{"compound": "mixed-valence perovskite CsAuBr3", "method": "HSE06 + SOC", "σ/τ at zero doping and T = 600 K [×10¹⁸ per Ω m s]": 0.018, "σ/τ at zero doping and T = 900 K [×10¹⁸ per Ω m s]": 0.29}
{"compound": "Ag2ZnGeTe4", "space_group": "I-4", "method": "HSE06", "calculated minimum direct band gap [eV]": 0.90, "calculated Eg^SOC [eV]": 0.68, "calculated minimum direct band gap with spin-orbit coupling [eV]": 0.68}
{"compound": "BaSrHgAs2", "space_group": "Cmc2_1, No. 36", "method": "PBEsol", "remark": "without LO-TO splitting", "ω_max(Γ) [1/cm]": 169}
{"compound": "GaAl4P5", "space_group": "I-4, No. 82", "system": "(001) in-plane biaxial strain of +1.6%", "method": "HSE06", "calculated minimum direct band gap [eV]": 2.978}
{"compound": "amorphous C38Si32H30 at 2.002 g/cm³", "method": "r2SCAN+rVV10", "remark": "a learned potential made the glass", "constant-volume specific heat (harmonic approximation, 100 K) [kJ/(kg K)]": 0.198, "constant-volume specific heat (harmonic approximation, 150 K) [kJ/(kg K)]": 0.380, "constant-volume specific heat (harmonic approximation, 200 K) [kJ/(kg K)]": 0.560, "constant-volume specific heat (harmonic approximation, 250 K) [kJ/(kg K)]": 0.726, "constant-volume specific heat (harmonic approximation, 300 K) [kJ/(kg K)]": 0.869, "constant-volume specific heat (harmonic approximation, 400 K) [kJ/(kg K)]": 1.09}
{"compound": "ScSiTe3", "space_group": "P-31m, No. 162", "method": "r2SCAN+rVV10", "first-order pressure coefficient of the electronic gap [meV/GPa]": -82.0, "calculated derivative of the band gap with respect to ln V [eV]": 1.86, "calculated volume deformation potential of the minimum direct band gap [eV]": 1.15, "bulk modulus (K) [GPa]": 22.7}
{"compound": "Li5ReO6", "space_group": "C2/m, No. 12", "system": "Tb incorporated on the Li sublattice, 4g (0, 0.32, 0)", "method": "r2SCAN with HSE06 band edges", "remark": "further charges may be stable", "zero-phonon line (ZPL) for hole capture at q = +1 [eV]": 2.49, "E_rel (h⁺ capture at q = +1) [eV]": 0.93, "mean phonon energy ħω for hole capture at q = +1 [meV]": 77, "S (Huang–Rhys, lower bound) for h⁺ capture at q = +1": 12.0, "classical NMP hole-capture barrier (initial charge state +1) [eV]": 0.66, "PL band maximum ħω_max for radiative capture of a VBM hole in charge state +1 [eV]": 1.56}
{"compound": "Sc6ZrAl", "space_group": "Cmmm", "method": "r²SCAN", "maximum ρλ over the transport axes [×10⁻¹⁶ Ω m²]": 47.3}
{"compound": "Al2Si2O7", "space_group": "Pnma, No. 62", "method": "DD-RSH-CAM", "calculated band gap [eV]": 10.1}
{"compound": "Sc2Cr4Al3C3", "space_group": "C2/c", "system": "(110) surface, ending in Sc over Al", "method": "r²SCAN", "vacuum work function [eV]": 3.6}
{"compound": "Zr5SnN8", "space_group": "F-43m, No. 216", "method": "PET-OMAD-S (machine-learned potential)", "bulk modulus K [GPa]": 199}
{"compound": "PtPd2In3", "space_group": "P4/mmm, No. 123", "method": "rVV10", "heat of formation [eV per atom]": -0.4}
{"compound": "Hf4InGaC2", "space_group": "P-6m2", "method": "SevenNet-0 (machine-learned potential)", "lowest optical phonon frequency at Γ (imaginary shown as negative) [1/cm]": 33.83}
{"compound": "Ra2InO3Cl", "space_group": "P4/nmm, No. 129", "method": "r²SCAN", "C11 [GPa]": 118, "C12 [GPa]": 69.0, "C13 [GPa]": 40.5, "C33 [GPa]": 86.2, "C44 [GPa]": 26.2, "C66 [GPa]": 60.2}
{"compound": "Ta2Co3Si", "space_group": "P6_3/mmc, No. 194", "system": "Sb incorporated on the Si sublattice, on 1 of 6 sublattice sites", "method": "PET-OMat-S (machine-learned potential)", "substitution energy [eV]": 2.1}
{"compound": "CaGaTaO5", "space_group": "C2/c, No. 15", "method": "r²SCAN", "nearest-neighbour bond length d(Ga–O) [Å]": 1.83, "nearest-neighbour bond length d(Ta–O) [Å]": 1.96, "nearest-neighbour bond length d(Ca–O) [Å]": 2.35}
{"compound": "Hf2AuZn2", "space_group": "P4/mbm, No. 127", "method": "r²SCAN", "average Bader volume per Hf atom [Å^3]": 15.3, "average Bader volume per Au atom [Å^3]": 24.9, "average Bader volume per Zn atom [Å^3]": 16.0}
{"compound": "Ge2ON2", "space_group": "Cmc21", "system": "neutral O vacancy, O-rich", "method": "r²SCAN", "unrelaxed defect formation energy [eV]": 4.30, "total magnetic moment change ΔM [Bohr magnetons]": 0.0}
{"compound": "InSe3", "space_group": "P1, No. 1", "system": "H at an interstitial site", "method": "r2SCAN+rVV10, against HSE06's band edges", "distance of the deepest charge transition level from the closer band edge [eV]": 0.68, "donor CTL below the CB minimum [eV]": 0.68, "energy of the defect's acceptor level (E_VBM = 0) [eV]": 0.76, "formation energy of H_i⁺ at the VBM [eV]": 0.58}
{"compound": "C14H20ClN", "space_group": "P2_1, No. 4", "method": "r2SCAN+rVV10", "average Bader volume per C atom [Å^3]": 9.5, "average Bader volume per H atom [Å^3]": 6.2, "average Bader volume per N atom [Å^3]": 8.5, "average Bader volume per Cl atom [Å^3]": 33.7}
{"compound": "Ba3Cu2O4F2", "space_group": "I4/mmm, No. 139", "method": "r²SCAN", "bulk modulus K [GPa]": 94}
{"compound": "AlP(110) on a Bi2Sn2O7(110) substrate", "method": "r2SCAN+rVV10 with HSE06 band edges", "valence-band offset (AlP minus Bi2Sn2O7) [eV]": 1.86, "conduction-band offset (AlP minus Bi2Sn2O7) [eV]": 0.618}
{"compound": "Nb2WMoSe8", "space_group": "Pmm2, No. 25", "method": "GFN1-xTB (tight binding)", "remark": "doubtful: it relaxed to a cell whose proportions differ from the given one's by over 8%", "average volume per atom [A^3/atom]": 19}
{"compound": "Ti4GeC2", "space_group": "Cmcm, No. 63", "method": "r²SCAN", "average Bader volume per Ti atom [Å^3]": 10.0, "average Bader volume per Ge atom [Å^3]": 22.9, "average Bader volume per C atom [Å^3]": 13.8}
{"compound": "Y4RuAl", "space_group": "C2/c, No. 15", "method": "r²SCAN", "maximum ρλ over the transport axes [×10⁻¹⁶ Ω m²]": 43.2, "transport spin polarisation [%]": 3}
{"compound": "rhombohedral BN", "expt.": "BN (hexagonal, P63/mmc): Young's modulus 33.78 GPa (ceramic, 298 K, hot-pressed, perpendicular to pressing); BN (zincblende, F-43m): shear modulus 399 GPa (single crystal, Brillouin scattering)", "method": "r2SCAN+D4", "modulus of rigidity [GPa]": 101, "Young modulus [GPa]": 244}
{"compound": "Cs2RbGaBi2", "space_group": "Ibam, No. 72", "method": "r2SCAN+rVV10", "DOS effective mass md* of the conduction band [m_e]": 0.11, "effective density of states at the conduction band edge at 300 K [cm⁻³]": 9.1e+17, "energy separation to the next conduction band [eV]": 0.72, "hole eff. mass [m_e]": 1.0, "m*_DOS,h [m_e]": 2.1, "effective valence band density of states (300 K) [cm⁻³]": 7.9e+19}
{"compound": "Ge3(PO4)F3", "space_group": "P1, No. 1", "method": "r²SCAN", "remark": "signs depend on the cell's orientation", "second-order nonlinear coefficient d16 [pm/V]": -0.27, "second-order nonlinear coefficient d12 [pm/V]": 0.13, "second-order nonlinear coefficient d22 [pm/V]": -0.04, "second-order nonlinear coefficient d14 [pm/V]": 0.04}
{"compound": "ZnInCrS4", "space_group": "Imma", "system": "at 600 K", "method": "r²SCAN", "κL ∥ a (within one 100 nm grain) [W/mK]": 2.6, "b-axis lattice thermal conductivity of a single 100 nm grain [W/mK]": 2.1, "c-axis lattice thermal conductivity of a single 100 nm grain [W/mK]": 2.0}
{"compound": "VF4", "space_group": "P21/c", "method": "r2SCAN+U+rVV10 shifted to the HSE06 gap", "refractive index at 6° from [001] at a wavelength of 589 nm": 1.60, "refractive index n along [010] at λ = 589 nm": 1.65, "principal refractive index at 589 nm (axis close to the bc-plane normal)": 1.88}
{"compound": "Ba3MgCd5As6", "space_group": "P31m, No. 157", "method": "HSE06+D3", "average volume per atom [A^3/atom]": 26}
{"compound": "K2SnTa6Br18", "space_group": "R-3, No. 148", "method": "r2SCAN+rVV10", "energy above the convex hull [meV/atom]": 0.0, "cohesive energy [eV per atom]": 4.20, "density [g/cc]": 6.13, "formation energy E_f calculated with spin–orbit coupling (SOC) [eV per atom]": -1.158}